Calculated properties

compound	symmetry	functional	remark	result	measured
MoLuRa2O6	Immm	r²SCAN+U shifted to the HSE06 gap	-	calculated onset above band gap 0.55 eV; onset of direct absorption at 10 per μm 1.66 eV; direct absorption at 589 nm 0.23 per μm; efficiency of an ideal solar cell 0.5 μm thick by direct absorption 10.5 %	-
Fe3AsO6	Cm	r²SCAN+U	-	magnetisation with spins free to turn 0.00 T; net moment per magnetic atom with spins free to turn 0.00 μB	-
Zr5Zn4Si4	I4/m	r2SCAN meta-GGA	-	field gradient Vzz (Zn) -2.22 ×10²¹ V/m²; field gradient's asymmetry (Zn) 0.98; quadrupole coupling size (Zn) 6.55 MHz; highest NQR line (Zn) 1.74 MHz; field gradient Vzz (Si) 1.89 ×10²¹ V/m²; field gradient's asymmetry (Si) 0.75	-
Ba2NiUO6	Fm-3m	r²SCAN+U	without LO-TO splitting	highest zone-center phonon frequency 740 cm-1	highest zone-centre phonon 743 cm⁻¹ (powder, Raman)